Computed values

Sb4Te3 (R-3m), Sb and Te on each other's sites, charge: 0 by r2SCAN+rVV10 → formation energy of a close antisite pair 0.26 eV
zinc blende ZnSe, (110) in-plane biaxial strain of +1% by PBEsol (remark: without LO-TO splitting) → maximum zone-center phonon frequency (no LO-TO splitting) 207 1/cm [experimental value: unstrained ZnSe (zinc blende, F-43m): highest zone-centre phonon 205 cm⁻¹ (powder, 300 K, Raman scattering)]
ZnCuPd3 (Cmcm) by PBEsol → bulk modulus 181 GPa
AuSrBaN (Cmcm), electron transport by r2SCAN with spin–orbit coupling (remark: The undoped crystal's own electrons and holes change the coefficient by 10 μV/K or more up to 10¹⁸ per cm³ at 300 K, up to 10²⁰ at 600 K and up to 10²⁰ at 900 K, and the second set's often at heavier doping and lower temperature too. Those values hang on the gap, and on giving electrons and holes the same relaxation time. r2SCAN usually makes a gap too narrow) → peak τ-scaled power factor σS²/τ at room temperature 5.4 ×10¹⁰ W/(m K² s), peak τ-scaled power factor σS²/τ at 600 K 13 ×10¹⁰ W/(m K² s), peak τ-scaled power factor σS²/τ at 900 K 21 ×10¹⁰ W/(m K² s)